Simulation summary

AlZn2BaSi in I4mm
functional: r2SCAN
absorption of a small sphere in water (400 to 700 nm): 11 μm²/μm³
absorption of a small sphere in water (700 to 1350 nm): 6.8 μm²/μm³

Ag4PdPt in Pmmm
functional: SevenNet-0 (machine-learned potential)
volume: 17.1 Å³/atom

AuFeY2 in P4/mmm, -0.75% equibiaxial strain in (001)
functional: LDA+SOC
calculated band gap: 0.00 eV

Ga2Ni9S2 in I-4m2
functional: r2SCAN
electrons per atom (filled shells, Ni 3d): 8.9
band centre from the Fermi level (filled shells, Ni 3d): -1.96 eV
electrons per atom (filled shells, Ga 4s): 1.3
band centre from the Fermi level (filled shells, Ga 4s): -7.55 eV
electrons per atom (filled shells, Ga 4p): 2.6
band centre from the Fermi level (filled shells, Ga 4p): -4.21 eV

Be2HfB10 in Cmce
functional: r2SCAN
volume: 8.3 Å³/atom

MgTi2V in P4/mmm
functional: r2SCAN
mean spins with what they induce (V): 1.14 μB

Rh4Mg3B2 in P2/m
functional: r2SCAN
remark: metallic, and in good metals electrons carry most of the heat
bulk over shear modulus: 2.09
longitudinal sound speed: 5.63 km/s
transverse sound speed: 3.04 km/s
mean sound speed: 3.39 km/s
Debye temperature: 430 K
minimum lattice thermal conductivity: 1.2 W/(m K)

AgAlO2 in Pna21
functional: HSE06
calculated smallest direct gap: 2.647 eV

InCd2Ba2 in Immm
functional: r2SCAN
resistivity at 300 K: 100.3 μΩ cm

NbBiO4 in Imm2
functional: r2SCAN
formation energy: -2.19 eV/atom

CH3N3O2S in P-1
functional: HSE06+D3
volume: 11.4 Å³/atom
measured: volume = 11.45 Å³/atom (120 K, diffraction)

scheelite-type RbTcO4 in I41/a
functional: r2SCAN
quadrupole coupling size (Tc): 3.42 MHz
highest NQR line (Tc): 0.571 MHz
field gradient Vzz (O): 3.55 ×10²¹ V/m²
field gradient's asymmetry (O): 0.11
quadrupole coupling size (O): 2.20 MHz
highest NQR line (O): 0.658 MHz

Cr3Mo2W in Cmmm
functional: r2SCAN
magnetic moment: 0.09 μB/atom

ordered Ga0.875Al0.125Sb in F-43m, Si replacing Al
functional: HSE06
transition level above valence band (+1/0): 0.93 eV
transition level below conduction band (+1/0): 0.00 eV

TiMnK2S4 in Fddd
functional: r2SCAN+rVV10 shifted to the HSE06 gap
calculated onset above band gap: 0.51 eV
onset of direct absorption at 10 per μm: 3.53 eV
direct absorption at 589 nm: 0.00 per μm
efficiency of an ideal solar cell 0.5 μm thick by direct absorption: 7.0 %

Fe9Te8 in Fm-3m, double counting: fixed, bands: r2scan, kelvin: 600
functional: r2SCAN+DMFT at 600 K with a fixed double counting
resistivity's change with a tenth of the assumed scattering rate: 0.00 %
paramagnet's power factor at 600 K by DMFT: 0.6 μW/(cm K²)
paramagnet's electronic thermal conductivity at 600 K by DMFT: 3.7 W/(m K)

In3PdMg3 in P63/mmc
functional: r2SCAN
mean Bader charge (Mg): 1.45 e
mean Bader charge (Pd): -2.99 e
mean Bader charge (In): -0.46 e

In2CaBa2O6 in I4/mmm
functional: r2SCAN
electrons per atom (filled shells, Ba 5p): 5.9
band centre from the valence band top (filled shells, Ba 5p): -11.33 eV
electrons per atom (filled shells, In 5s): 0.6
band centre from the valence band top (filled shells, In 5s): -5.14 eV
electrons per atom (filled shells, In 5p): 0.8
band centre from the valence band top (filled shells, In 5p): -3.05 eV

In5Te3 in Cmcm
functional: r2SCAN+rVV10
absorption of a small sphere in water (400 to 700 nm): 9.4 μm²/μm³
absorption of a small sphere in water (700 to 1350 nm): 2.9 μm²/μm³

AlRu2Si in Fm-3m, under uniaxial strain of +1% in the [110] direction, other dimensions fixed
functional: r2SCAN
density of states within about 0.2 eV of the Fermi level: 0.395 states/eV per atom
mean Fermi velocity: 6.591 10⁵ m/s
energy relative to the unstrained cell: 1.691 meV/atom
uniaxial stress, positive in tension: 4.215 GPa

GeN in Pnnm
functional: r2SCAN+D3(BJ)
remark: without LO-TO splitting
highest zone-center phonon: 878 cm-1

Zn4BeS5 in I-4m2, electrons
functional: HSE06 + SOC
Seebeck coefficient at 600 K (doping 1e+18 per cm³): -401 μV/K
Seebeck coefficient at 600 K (doping 1e+19 per cm³): -212 μV/K
Seebeck coefficient at 600 K (doping 1e+20 per cm³): -81 μV/K

Ti4Sb2AsP in P-3m1
functional: r2SCAN
elastic constant (C11): 182 GPa
elastic constant (C12): 72.3 GPa
elastic constant (C13): 88.0 GPa
elastic constant (C33): 190 GPa
elastic constant (C44): 112 GPa
elastic constant (C14): -3.3 GPa

Ge4S2SeTe in C2/m
functional: PET-OMat-S (machine-learned potential)
shear modulus (Hill average): 31.37 GPa
Young's modulus (Hill average): 79.89 GPa
Poisson's ratio (Hill average): 0.274
longitudinal speed of sound in a polycrystal: 4.408 km/s
transverse speed of sound in a polycrystal: 2.461 km/s
elastic Debye temperature: 289.0 K